Crystal; Space group; System; Theory; Remark; Result; observed
cubic double perovskite Sr2CrNbO6; -; (110) facet, terminated by a half-occupied layer of O over Sr2CrNbO2; r²SCAN+U; -; surface energy 1.56 J/m2; -
amorphous Sn76Mg24 oxide; -; -; r²SCAN+rVV10; "a learned potential made the glass; this method failed its lab check; its conductivities tend to be low"; "Allen-Feldman thermal conductivity (100 K) 0.426 W/(m K); Allen-Feldman thermal conductivity (150 K) 0.583 W/(m K); Allen-Feldman thermal conductivity (200 K) 0.696 W/(m K); Allen-Feldman thermal conductivity (250 K) 0.776 W/(m K); Allen-Feldman thermal conductivity (400 K) 0.902 W/(m K); Allen-Feldman thermal conductivity (500 K) 0.941 W/(m K)"; -
triclinic NiVO3; P-1, no. 2; -; r²SCAN+U; -; spontaneous polarisation 0.0 μC/cm²; -
tetragonal AgCuAl2Te4; I-42m, no. 121; -; r²SCAN+rVV10; -; mean electron mass 0.17 m_e; -
rhombohedral UH2Cl2; R-3m, no. 166; -; r²SCAN+rVV10; -; mean electron mass 4.80 m_e; -
trigonal Mg2Ga2S5; P-3m1, no. 164; -; DFT-HSE06; -; calculated band gap 2.37 eV; -
rhombohedral NaBiTe2; R-3m, no. 166; -; DFT-HSE06; -; calculated band gap 1.57 eV; -
orthorhombic NdPmAl2O6; Imm2, no. 44; -; DFT-r2SCAN; -; "nearest neighbours (Al–O) 1.89 Å; nearest neighbours (Pm–O) 2.36 Å; nearest neighbours (Nd–O) 2.37 Å"; -
In3Al2BAs6; P3m1; on the lattice of In3Al2BP6; optPBE-vdW; -; calculated band gap 0.00 eV; -
trigonal Fe2Sn; P-3m1, no. 164; -; DFT (LDA); -; energy of formation 0.19 eV/atom; -
RbPbCuCl4; P21/m; -; r²SCAN+rVV10; -; "energy above hull 29 meV/atom; cohesive energy 3.36 eV/atom; density 4.54 g/cm³; formation energy with spin-orbit coupling -1.417 eV/atom"; -
Ti4Fe3RuAl8; P-43m; -; vdW-DF2; doubtful: the gap is so narrow that the bands may be inverted; hole mass (harmonic mean over directions) 0.833 m_e; -
CuMg2AlS4; I-4; -; PET-OMAD-S (machine-learned potential); -; energy of formation -1.12 eV/atom; -
trigonal ScAlWO6; P-31c, no. 163; -; MACE-MPA-0+D3(BJ) (machine-learned potential); without LO-TO splitting; top optical phonon 794 cm-1; -
monoclinic Mg2CdV2O8; P21/c, no. 14; -; DFT-r2SCAN; -; energy of formation -2.51 eV/atom; -
CaSbO3; R-3; +4.5% shear strain between [11-20] and [0001]; mBEEF; -; calculated smallest direct gap 2.163 eV; -
orthorhombic AgInF4; Cmmm, no. 65; -; DFT-r2SCAN; has imaginary modes; "electronic permittivity 2.53; ionic permittivity 3.95; refractive index 1.59; birefringence 0.083; reflectance below the gap 0.052; electronic polarisability 7.80 Å³ per formula unit"; -
monoclinic Tl2Ag2PtO6; C2/m, no. 12; -; DFT-r2SCAN; -; "electron density of states mass 0.58 m_e; effective density of conduction states at 300 K 1.1e+19 per cm³; distance to the next conduction band 2.52 eV; hole mass 2.7 m_e; hole density of states mass 6.7 m_e; effective density of valence states at 300 K 4.3e+20 per cm³"; -
Na2O; Fm-3m; -; DFT-r2SCAN; -; volume 13.7 Å³/atom; volume = 14.25 Å³/atom (diffraction)
tetragonal NaGaO2; I-42d, no. 122; (100) in-plane biaxial strain of -1%; DFT-HSE06; -; calculated smallest direct gap 4.541 eV; -
beta-Mn3Al9Si; -; 2p core orbital of aluminum, reference: aluminium, in space group 225; DFT-r2SCAN; -; "binding energy from the Fermi level 72.55 eV; binding energy shift -0.15 eV; initial state part of the shift -0.33 eV; screening part of the shift 0.18 eV"; -
orthorhombic V2O5; Pbam, no. 55; -; DFT-r2SCAN; -; bulk modulus 36 GPa; V2O5 (Pmmn): bulk modulus = 50 GPa
TaRu on 6H-SiC(0001); -; -; r²SCAN with HSE06 band edges; this method failed its lab check; "electron barrier 0.95 eV; hole barrier 1.96 eV"; -
monoclinic ZrS3; P21/m, no. 11; -; rev-vdW-DF2; -; energy of formation -1.33 eV/atom; formation enthalpy = -619.8 kJ/mol (powder, assessed value from Chemical Thermodynamics of Zirconium)